First-principles data

We ran DFT-PBEsol on sphalerite (zinc sulphide) (shear strain of +2.25% between the [001] and [110] directions) and found that its B0 is 80 GPa. In the lab, unstrained ZnS (zincblende, F-43m) shows a bulk modulus of 76.9 GPa (experimental value quoted from literature).
When AlBP2 in P3m1 (-3% [1-100] uniaxial strain) is calculated with DFT-PBEsol, the B0 is 113 GPa.
We ran PET-MAD-S 1.6 (machine-learned potential) on AuBe in Pm-3m and found that its B0 is 139 GPa.
We ran DFT-r2SCAN on Mg3Ni2Cu3Sb3 in P3m1 and found that its B0 is 78 GPa.
We ran DFT-PBEsol on copper (Cu) and found that its B0 is 166 GPa. In the lab, it shows a bulk modulus of 138 GPa (293 K).
We ran PET-OMAD-S (machine-learned potential) on zircon-type yttrium orthovanadate and found that its B0 is 133 GPa. Experimentally, YVO4 (I41/amd) has a bulk modulus of 138 GPa.
When antifluorite Na2S in Fm-3m (+1% biaxial strain in the (001) plane) is calculated with DFT-PBEsol, the B0 is 28 GPa. Experiment gives unstrained Na2S (antifluorite, Fm-3m) a bulk modulus of 49.4 GPa.
We ran DFT-r2SCAN on GdZr2B6 in P63/mmc and found that its B0 is 212 GPa.
When Ta2NbC3 in I4/mmm is calculated with DFT-PBE, the B0 is 316 GPa.
When NbTiCN in P3m1 is calculated with DFT-PBEsol, the B0 is 281 GPa.
When TmIr3B2 in P6/mmm is calculated with DFT-PBE, the B0 is 252 GPa.
When GaBNP in P3m1 is calculated with PET-OMAD-S (machine-learned potential), the B0 is 160 GPa.
When EuIrGe2 in Cmcm is calculated with DFT-r2SCAN, the B0 is 87 GPa.
When LaIrSi in P213 is calculated with DFT-r2SCAN, the B0 is 118 GPa.
When K2Sn2O3 in I213 is calculated with r²SCAN+rVV10, the B0 is 30 GPa.
When Ti2NbCN2 in I4mm is calculated with PET-OMat-S (machine-learned potential), the B0 is 261 GPa.